* B2 TiOs: PET-OMAD-S (machine-learned potential) (remark: without LO-TO splitting) highest zone-center phonon 224 cm⁻¹
* MnCu2P2 [P-4m2]: GGA-PBE volume 15.1 Å³ per atom
* Cr2H(NH2)5 [Pm]: r2SCAN+rVV10 largest atomic moment 2.18 μB, magnetisation 0.00 T, lead of parallel spins over the best other order -144 meV per magnetic atom
* AgAsSe2 [#166]: r2SCAN+rVV10 magnetic moment 0.00 μB per atom
* Sr2(CN2)F2 [P-3m1]: r2SCAN+rVV10 density 3.62 g/cm³, energy above competing phases 9 meV/atom, cohesive energy 5.69 eV/atom
* CeFe2B2C [#139], spin polarisation off: r²SCAN density 7.16 g/cm³, cohesive energy 5.68 eV/atom, states at Fermi level 0.909 per eV per atom
* AgAl6 [#148]: PET-MAD-S 1.6 (machine-learned potential) lowest optical phonon at the zone centre (negative if imaginary) 126.2 cm⁻¹
* MgHgS2 [P-4m2], on the lattice of CdHgS2: PET-MAD-S 1.6 (machine-learned potential) lowest optical phonon at the zone centre (negative if imaginary) 55.59 cm⁻¹
* In2SeS, As_Se in a sheet, substituted fraction x = 1/8: HSE theoretical widest gap near the Fermi level 1.424 eV, theoretical gap between filled and empty levels 0.918 eV, net spin moment of the cell 1 μB, largest spin moment on one atom 0.278 μB
* Ba2HfPoO6 [#225]: HSE theoretical least direct gap 4.06 eV, density 7.97 g/cm³, energy above competing phases 39 meV/atom
* YGeTe4 [P4/nmm]: r2SCAN+D4, from the optical spectrum plasma energy of the free electrons 4.80 eV
* MnSn2 [I4/mcm]: GGA-PBE formation energy 0.03 eV per atom; vs experiment: formation enthalpy = -27.4 kJ/mol (tetragonal, 298 K)
* LiInSi2O6 clinopyroxene: r²SCAN volume 11.3 Å³ per atom; vs experiment: volume = 11.19 Å³/atom (diffraction)
* MnFe2B4 [#71]: r²SCAN magnetic moment 0.00 μB per atom
* ThWO4(TeO3) [#14]: r²SCAN density-of-states mass of the electrons 2.03 mₑ, electron mass in the lightest direction 1.71 mₑ, electron mass in the heaviest direction 4.14 mₑ, electrons' distance to the next band at their edge 0.12 eV, density-of-states mass of the holes 1.59 mₑ, hole mass in the lightest direction 0.84 mₑ
* VZr2CN2 [#156]: GGA-PBEsol lowest optical phonon at the zone centre (negative if imaginary) 140.9 cm⁻¹
* Na3MgPd2Cd4 [#127]: r²SCAN share of sunlight that a flat surface absorbs 23 %, plasmonic quality −ε1/ε2 at 633 nm 1.84, reflectance at 633 nm 80 %, transmittance of daylight through a film 10 nm thick 40 %, contrast of the reflectance between polarisations at 633 nm 2 points, ratio of the second-greatest to the greatest of the three principal plasma energies 0.86
* PtTl [#194]: r²SCAN volume 21.8 Å³ per atom
* KFe4GaO8 [#143]: r²SCAN theoretical least direct gap 1.86 eV
* WCrO6, freestanding sheet, lattice parameters set to WMoO6 values: GGA-PBE (remark: doubtful) theoretical band gap 0.65 eV
* CsCdAs [#187]: HSEsol magnetic moment 0.00 μB per atom
* Tl2Mo2O7 [#2]: G0W0 with spin-orbit coupling theoretical band gap 4.96 eV
* LiPtSb [#216]: GGA-PBEsol density 9.42 g/cm³, states at Fermi level 0.46 per eV per atom
* spinel Mn2CrO4 [#227]: r2SCAN+rVV10 largest atomic moment 4.01 μB, magnetisation 0.00 T; vs experiment: Mn2CrO4 (spinel): saturation moment per atom = 0.154 μB